DFT results

Within DFT-r2SCAN, Zr₂CoRu [Fm3̄m] is found to have a ρ_calc of 8.35 g/cm^3, a cohesive energy of the solid of 6.09 eV atom⁻¹ and a N(EF) of 0.41 per eV per atom. BaCaTm₂O₅ [Cmcm] was studied in DFT-PBE, where its ρ_calc equals 7.19 g/cm^3 and its decomposition energy ΔEd (compound minus competing phases) equals 27 meV atom⁻¹. Ba4Al10Sn13 [I-43m] was studied in r2SCAN+rVV10, where its ρ_calc equals 5.00 g/cm^3, its decomposition energy ΔEd (compound minus competing phases) equals 35 meV atom⁻¹, its cohesive energy of the solid equals 3.67 eV atom⁻¹ and its N(EF) equals 0.53 per eV per atom. zirconium(IV) nitride [P6₃/m] was studied in DFT-PBE, where its ρ_calc equals 4.53 g/cm^3, its decomposition energy ΔEd (compound minus competing phases) equals 121 meV atom⁻¹ and its cohesive energy of the solid equals 7.09 eV atom⁻¹. Experiment gives Zr3N4 (phase not stated) a density of 5.9 g/cm³. U₂TiO₆ [P2/c] was studied in DFT-r2SCAN, where its ρ_calc equals 9.07 g/cm^3 and its cohesive energy of the solid equals 7.17 eV atom⁻¹. (SCl2)(POCl3) [P21/m] was studied in r2SCAN+D4, where its ρ_calc equals 2.00 g/cm^3 and its decomposition energy ΔEd (compound minus competing phases) equals 47 meV atom⁻¹. Pb2VO2F5 [P-1] was studied in DFT-r2SCAN, where its ρ_calc equals 6.81 g/cm^3, its decomposition energy ΔEd (compound minus competing phases) equals -22 meV atom⁻¹ and its cohesive energy of the solid equals 4.66 eV atom⁻¹. Within DFT-r2SCAN, Sr₂Ru₃O₉(OH) [Cm] is found to have a ρ_calc of 5.37 g/cm^3 and a cohesive energy of the solid of 5.01 eV atom⁻¹. CsCl-type AuLu was studied in DFT-PBEsol, where its ρ_calc equals 14.66 g/cm^3, its mean distance to the closest neighbouring atom equals 3.013 Å, its a equals 3.479 Å and its average Lu-site bond length (8 nearest neighbors) equals 3.013 Å. In experiments on it, a = 3.495 Å (CsCl type, 298 K). NiBiSe [P2₁3] was studied in DFT-PBEsol, where its ρ_calc equals 9.897 g/cm^3, its mean distance to the closest neighbouring atom equals 2.509 Å, its a equals 6.150 Å and its average Ni-site bond length (6 nearest neighbors) equals 2.544 Å. When NiBiSe (P213) is measured, a = 6.214 Å. Within DFT-r2SCAN, LaRu3Be2 [P6/mmm] is found to have a ρ_calc of 8.35 g/cm^3, a cohesive energy of the solid of 5.23 eV atom⁻¹ and a N(EF) of 0.63 per eV per atom. Within r2SCAN+U, BiNiF₆ [R3̄] is found to have a ρ_calc of 5.53 g/cm^3 and a N(EF) of 0.179 per eV per atom.